Formula & Symmetry & Case & Functional & Remark & Result & lab value \\
\hline
triclinic PZT 80/20 (Pb5Zr4TiO15) & #1 & - & r2SCAN shifted to the HSE06 gap & - & refractive index at 589 nm (at 28° from b) 2.37; refractive index at 589 nm (at 44° from a) 2.42; refractive index at 589 nm (at 44° from c) 2.43 & - \\
monoclinic Tl5KBr6 & #12 & - & r2SCAN+rVV10 & - & volume 35.8 Å³/atom & - \\
PaIO6 & R-3 & - & r2SCAN shifted to the HSE06 gap & - & refractive index at long wavelengths 1.94; electronic permittivity 3.78; refractive index at 589 nm 1.99; birefringence at long wavelengths 0.002; birefringence at 589 nm 0.001; Abbe number 30 & - \\
orthorhombic CuYCaSe3 & #63 & - & r2SCAN meta-GGA & elastically unstable & elastic constant (C11) 128 GPa; elastic constant (C12) 34.4 GPa; elastic constant (C13) 22.8 GPa; elastic constant (C22) 85.5 GPa; elastic constant (C23) 32.3 GPa; elastic constant (C33) 94.4 GPa & - \\
triclinic MnCr3P6O24 & #1 & - & r2SCAN+U & - & energy above hull 73 meV/atom; density 3.15 g/cm³ & - \\
triclinic C12H12Br2Cl2CuN2 & #2 & under biaxial strain of +1.5% in the (001) plane & r2SCAN+D4 & - & largest spin moment on one atom 0.546 μB & - \\
monoclinic Pt2YGe2 & #12 & - & r2SCAN meta-GGA & - & mean Bader basin volume (Y) 15.6 Å³; mean Bader basin volume (Pt) 22.3 Å³; mean Bader basin volume (Ge) 16.5 Å³ & - \\
monoclinic HgCu2GeS2Te2 & #5 & (010) in-plane biaxial strain of +2%, no out-of-plane cell relaxation & PET-OMat-S (machine-learned potential) & - & lowest optical phonon at the zone centre (negative if imaginary) 37.45 cm⁻¹ & - \\
cubic Al2Ca3Si3O12 & #230 & - & vdW-DF-cx & - & volume 10.4 Å³/atom & volume = 10.37 Å³/atom (100 K, diffraction) \\
hexagonal AuLiC2(11-20) slab & #187 & 9.4 Å thick & HISS+SOC & doubtful: it includes the strain energy of another functional's geometry & surface energy 0.26 J/m2 & - \\
monoclinic CdSrB2O5 & #15 & - & r2SCAN meta-GGA & - & distance to the next valence band 0.00 eV & - \\
Ba2LaGaTe5 & P-1 & - & r2SCAN+rVV10 & - & electron mass (at 2° from b) 0.34 m_e; electron mass (at 11° from the normal to the bc plane) 0.53 m_e; electron mass (at 7° from the normal to the ab plane) 1.4 m_e & - \\
La3Ga4Si2 & C2/m & - & r2SCAN meta-GGA & - & shear modulus 63.0 GPa; Young's modulus 150 GPa; Poisson ratio 0.19; density 6.06 g/cm³; hydrostatic bulk modulus 79.5 GPa; universal anisotropy index 0.20 & - \\
Li3UN3 & Pm-3m & - & r2SCAN meta-GGA & - & field gradient Vzz (Li) 0.45 ×10²¹ V/m²; field gradient's asymmetry (Li) 0.00; quadrupole coupling size (Li) 0.436 MHz; highest NQR line (Li) 0.218 MHz; field gradient Vzz (U) 0.00 ×10²¹ V/m²; field gradient Vzz (N) -1.76 ×10²¹ V/m² & - \\
cubic Ta7AlN8 & #225 & - & HSE06 hybrid DFT & - & calculated band gap 0.00 eV & - \\
monoclinic PuTh2Sr3N6 & #12 & - & r2SCAN meta-GGA & - & energy above hull 18 meV/atom; cohesive energy 5.55 eV/atom; density 8.23 g/cm³; formation energy with spin-orbit coupling -1.460 eV/atom & - \\